Nb2PtPd (I4/mmm) by HSE06 hybrid DFT (remark: without LO-TO splitting) → ω_max(Γ) 245 1/cm
InSeF (P63mc) by r2SCAN meta-GGA (remark: without LO-TO splitting) → ω_max(Γ) 275 1/cm
In4Sn3O12 (P1) by r2SCAN meta-GGA (remark: without LO-TO splitting) → ω_max(Γ) 714 1/cm
LuCo2Ge2 (I4/mmm) by HSEsol (remark: without LO-TO splitting) → ω_max(Γ) 338 1/cm
Sr12Al14O33 (P1) by r²SCAN0 (remark: without LO-TO splitting) → ω_max(Γ) 933 1/cm
Zr4CrZn3 (P4/mmm) by MACE-MPA-0 (machine-learned potential) (remark: without LO-TO splitting) → ω_max(Γ) 187 1/cm
ordered CaCuAs0.5Sb0.5 (P-6m2), under biaxial strain of -2.4% in the (10-10) plane by MACE-MPA-0 (machine-learned potential) (remark: without LO-TO splitting) → ω_max(Γ) 229 1/cm
TiGaBr6 (R-3) by DFT (PBEsol) (remark: without LO-TO splitting) → ω_max(Γ) 228 1/cm
SrYAgS3 (P21/m) by r2SCAN meta-GGA (remark: without LO-TO splitting) → ω_max(Γ) 293 1/cm
TaNbO5 (Cc) by r2SCAN meta-GGA (remark: without LO-TO splitting) → ω_max(Γ) 959 1/cm
Ba2CaCl6 (P-62m), using the Ba2SrCl6 cell parameters by r²SCAN+D3(BJ) (remark: without LO-TO splitting) → ω_max(Γ) 232 1/cm
CsNa2Sb (R-3m) by PET-OMat-S (machine-learned potential) (remark: without LO-TO splitting) → ω_max(Γ) 172 1/cm
CdO (F-43m) by r2SCAN meta-GGA (remark: without LO-TO splitting) → ω_max(Γ) 340 1/cm; vs measured: CdO (rocksalt, Fm-3m): highest zone-centre phonon 262 cm⁻¹ (infrared measurements)
K2PtS2 (Immm) by DFT (PBEsol) (remark: without LO-TO splitting) → ω_max(Γ) 351 1/cm
WS2, freestanding sheet by WC (remark: without LO-TO splitting) → ω_max(Γ) 435 1/cm
Sr2ZnSbN (P21/m) by r²SCAN+rVV10 (remark: without LO-TO splitting) → ω_max(Γ) 617 1/cm